DFT results

Calculations on ordered W0.75Mo0.25S2 in Imm2 (-2% biaxial strain parallel to (010)) with r2SCAN+D3(BJ) (remark: doubtful) yield a CBM effective mass of 0.52 mₑ.
With HSE06+D3(BJ), we obtain for Bi2Se2IBr in Pm a volume of 31.8 Å³/atom.
With HSE06 hybrid DFT, we obtain for a (10-10) slab of wurtzite cadmium oxide (d_slab = 12.6 Å) a calculated minimum direct band gap of 1.278 eV. Experimentally, bulk CdO (Fm-3m) has a smallest direct gap of 2.28 eV (100 K, thermoreflectance).
With r2SCAN meta-GGA, we obtain for NaTlIrF6 in P-31c a Vzz at the Na nucleus of 0.65 ×10²¹ V/m², an electric field gradient asymmetry η at the sodium nucleus of 0.00, a magnitude of the Na quadrupole coupling constant of 1.63 MHz, a highest Na NQR frequency of 0.817 MHz and an electric field gradient asymmetry η at the thallium nucleus of 0.00.
With r2SCAN meta-GGA, we obtain for Er2Ni3B6 in Cmmm an Er 5d electron count per atom (filled states) of 2.1, an EF-referenced center of mass of the occupied Er 5d partial DOS of -3.89 eV, a Ni 3d electron count per atom (filled states) of 8.7, an EF-referenced center of mass of the occupied Ni 3d partial DOS of -2.67 eV, a B 2p electron count per atom (filled states) of 2.6 and an EF-referenced center of mass of the occupied B 2p partial DOS of -4.34 eV.
With r2SCAN+rVV10 with HSE06 band edges, we obtain for a Fe atom occupying a Sm lattice site in NaSe2Sm in R-3m (at the allowed chemical potentials that minimize its formation energy) a ΔHf (EF = E_VBM + Eg/2) of 0.97 eV.
Calculations on chlorine at an interstitial site (Cl_i) in beta-gallium oxide with HSE06 hybrid DFT yield an ε(-/+) − Ev of 2.84 eV and an Ec − ε(-/+) of 1.37 eV.
Calculations on FeGaAl in I4mm with r2SCAN meta-GGA yield a spectral reflectance R(λ) at 450 nm of 54 %, a spectral reflectance R(λ) at 550 nm of 49 %, a spectral reflectance R(λ) at 633 nm of 52 % and a spectral reflectance R(λ) at 650 nm of 53 %.
With r2SCAN+SOC, we obtain for mobile holes (h⁺) in Ca2Ag3AsO6 in C2/m a thermoelectric power (TEP) at 900 K with doping of 1e+18 per cubic centimetre of 775 uV/K, a thermoelectric power (TEP) at 900 K with doping of 1e+19 per cubic centimetre of 582 uV/K, a thermoelectric power (TEP) at 900 K with doping of 1e+20 per cubic centimetre of 385 uV/K and a thermoelectric power (TEP) at 900 K with doping of 1e+21 per cubic centimetre of 200 uV/K.
Calculations on Y3AuAl3Ge2 in P-62m with r2SCAN meta-GGA yield a volume-specific absorption cross-section σ_abs/V of a small sphere in H₂O (400–700 nm) of 11 μm²/μm³ and a volume-specific absorption cross-section σ_abs/V of a small sphere in H₂O (700–1350 nm) of 4.4 μm²/μm³.
Calculations on a-Ge8Si5Sb16Se71 (at.%) with r2SCAN+D3 (remark: a learned potential made the glass) yield an energy of formation (E_form) of -0.162 eV/atom.
With PET-OMat-S (machine-learned potential), we obtain for AgPdSn in Imm2 a shear modulus (VRH average) of 16.17 GPa, a Hill Young's modulus EH of 45.82 GPa, a polycrystalline Poisson's ratio ν (Hill average) of 0.417, a polycrystalline longitudinal elastic wave velocity vl of 3.388 km/s, an isotropic aggregate VS of 1.279 km/s and a θD from elastic constants of 162.9 K.
Calculations on TeO3 (tellurium trioxide) in R-3c with DFT (PBEsol) yield a min. optical phonon freq. at Γ (imag. as negative) of 197.6 cm^-1, an average κL at 300 K of 48.85 W m⁻¹ K⁻¹, a κL (⊥ c, 300 K) of 41.71 W m⁻¹ K⁻¹, a lattice thermal conductivity parallel to c (300 K) of 63.13 W m⁻¹ K⁻¹ and a Tr(κL)/3 at 300 K with zero isotopic mass variance of 50.52 W m⁻¹ K⁻¹.
With r2SCAN meta-GGA, we obtain for Cu3Te2 in P21/m a mass per unit volume of 7.46 g cm⁻³, a signed distance to the hull of all other phases (positive above) of 24 meV per atom, a cohesive energy of the solid of 3.30 eV/atom and a DOS(EF) of 0.39 per eV per atom.
With DFT (PBEsol), we obtain for FeNiCo2Ge8 in Immm an isotropic aggregate VS of 2.674 km/s and a θD from elastic constants of 350.6 K.
With SOGGA, we obtain for CaLaSi2 in Pmc21 a N(E) within ~0.2 eV of EF of 0.707 states/eV per atom.